r2SCAN predicts that SrCaB12 (P4/mmm) (remark: metallic, and in good metals electrons carry most of the heat) has a K/μ of 1.47, a longitudinal sound velocity v$_L$ of 9.97 km s⁻¹, a sound velocity v$_T$ (shear mode) of 5.96 km s⁻¹, a Debye sound velocity v$_D$ of 6.60 km s⁻¹, a characteristic Debye temperature Θ of 903 K and a minimum lattice thermal conductivity κ$_{min}$ of 2.6 W/m·K.
r2SCAN predicts that RuY$_3$O$_7$ (#38) has a K/μ of 1.71, a longitudinal sound velocity v$_L$ of 6.48 km s⁻¹, a sound velocity v$_T$ (shear mode) of 3.72 km s⁻¹, a Debye sound velocity v$_D$ of 4.13 km s⁻¹, a characteristic Debye temperature Θ of 526 K and a minimum lattice thermal conductivity κ$_{min}$ of 1.4 W/m·K.
r2SCAN gives Rh$_3$MgC (#221) (remark: metallic, and in good metals electrons carry most of the heat) a K/μ of 2.11, a longitudinal sound velocity v$_L$ of 6.39 km s⁻¹, a sound velocity v$_T$ (shear mode) of 3.44 km s⁻¹, a Debye sound velocity v$_D$ of 3.84 km s⁻¹, a characteristic Debye temperature Θ of 485 K and a minimum lattice thermal conductivity κ$_{min}$ of 1.3 W/m·K.
r2SCAN predicts that protoenstatite (magnesium metasilicate) has a K/μ of 1.68, a longitudinal sound velocity v$_L$ of 8.21 km s⁻¹, a sound velocity v$_T$ (shear mode) of 4.73 km s⁻¹, a Debye sound velocity v$_D$ of 5.26 km s⁻¹, a characteristic Debye temperature Θ of 709 K and a minimum lattice thermal conductivity κ$_{min}$ of 2.0 W/m·K. Experiment gives MgSiO3 (Pbca) a mean speed of sound of 5.376 km/s (measured elastic constants). Experiment gives MgSiO3 (enstatite, Pbca) a Debye temperature of 731 K (from elastic constants, from room-temperature mean sound velocity). Experiment gives MgSiO3 (perovskite, Pnma) a longitudinal speed of sound of 10.94 km/s (298 K, isotropic average) and a transverse speed of sound of 6.57 km/s (298 K, Brillouin scattering).
r2SCAN+rVV10 predicts that C$_8$H$_{10}$Cl$_2$O$_4$Pb$_2$ (#14) has a K/μ of 1.92, a longitudinal sound velocity v$_L$ of 3.35 km s⁻¹, a sound velocity v$_T$ (shear mode) of 1.86 km s⁻¹, a Debye sound velocity v$_D$ of 2.07 km s⁻¹, a characteristic Debye temperature Θ of 278 K and a minimum lattice thermal conductivity κ$_{min}$ of 0.80 W/m·K.
r2SCAN gives RuCo$_3$La$_2$Ge$_4$ (#115) (remark: metallic, and in good metals electrons carry most of the heat) a K/μ of 1.65, a longitudinal sound velocity v$_L$ of 5.06 km s⁻¹, a sound velocity v$_T$ (shear mode) of 2.93 km s⁻¹, a Debye sound velocity v$_D$ of 3.25 km s⁻¹, a characteristic Debye temperature Θ of 372 K and a minimum lattice thermal conductivity κ$_{min}$ of 0.90 W/m·K.
r2SCAN+U predicts that NbFeO$_3$F (#11) has a K/μ of 2.55, a longitudinal sound velocity v$_L$ of 6.25 km s⁻¹, a sound velocity v$_T$ (shear mode) of 3.17 km s⁻¹, a Debye sound velocity v$_D$ of 3.55 km s⁻¹, a characteristic Debye temperature Θ of 456 K and a minimum lattice thermal conductivity κ$_{min}$ of 1.3 W/m·K.
r2SCAN+U gives V$_2$InO$_6$ (#2) a K/μ of 2.09, a longitudinal sound velocity v$_L$ of 6.80 km s⁻¹, a sound velocity v$_T$ (shear mode) of 3.67 km s⁻¹, a Debye sound velocity v$_D$ of 4.10 km s⁻¹, a characteristic Debye temperature Θ of 542 K and a minimum lattice thermal conductivity κ$_{min}$ of 1.5 W/m·K.